{"formula": "Cl₃Fr₂K", "sg": "P3̄m1", "xc": "PET-MAD-S 1.6 (machine-learned potential)", "V/N [Å^3/atom]": 39.8}
{"formula": "AlRhZrO5", "sg": "Pc", "xc": "r²SCAN", "V/N [Å^3/atom]": 10.3}
{"formula": "AuBi₂Pd", "sg": "P3̄m1", "case": "at 2 GPa", "xc": "WC", "V/N [Å^3/atom]": 23.6}
{"formula": "Y2Co3Sn5", "sg": "Cmc21", "xc": "r²SCAN", "V/N [Å^3/atom]": 19.7}
{"formula": "PbSc3(BO3)4", "sg": "R32", "xc": "r²SCAN", "V/N [Å^3/atom]": 11.0}
{"formula": "SC16 AsGa", "sg": "Pa3̄", "xc": "GFN1-xTB (tight binding)", "V/N [Å^3/atom]": 22.1, "lab value": "AsGa (F-43m): volume = 22.59 Å³/atom (diffraction)"}
{"formula": "BaO₃Sb", "sg": "C2/m", "xc": "PBEsol", "V/N [Å^3/atom]": 15.1}
{"formula": "Mg₆S₅Se", "sg": "R3m", "xc": "r²SCAN", "V/N [Å^3/atom]": 23.2}
{"formula": "marcasite-type RuTe₂", "sg": "Pnnm", "xc": "r²SCAN", "V/N [Å^3/atom]": 23.1, "lab value": "volume = 22.66 Å³/atom (diffraction)"}
{"formula": "C₂CaCo", "sg": "Amm2", "xc": "r²SCAN", "V/N [Å^3/atom]": 12.4}
{"formula": "NTa₂Zn₄", "sg": "P3", "xc": "r²SCAN", "V/N [Å^3/atom]": 13.9}
{"formula": "BaGa₂Pt", "sg": "Cmcm", "xc": "r²SCAN", "V/N [Å^3/atom]": 23.8}
{"formula": "La₂O₂OsP₂Pt", "sg": "P4̄m2", "xc": "r²SCAN", "V/N [Å^3/atom]": 17.5}
{"formula": "La₂Na₃Te₆U", "sg": "C2/m", "xc": "r2SCAN+rVV10", "V/N [Å^3/atom]": 33.8}
{"formula": "Cd₂Hg₂Se₃Te", "sg": "C2", "xc": "r2SCAN+rVV10", "V/N [Å^3/atom]": 30.1}
{"formula": "Hg₅Mg₃S₈", "sg": "R3m", "case": "at 3 GPa", "xc": "HSE06", "V/N [Å^3/atom]": 23.6}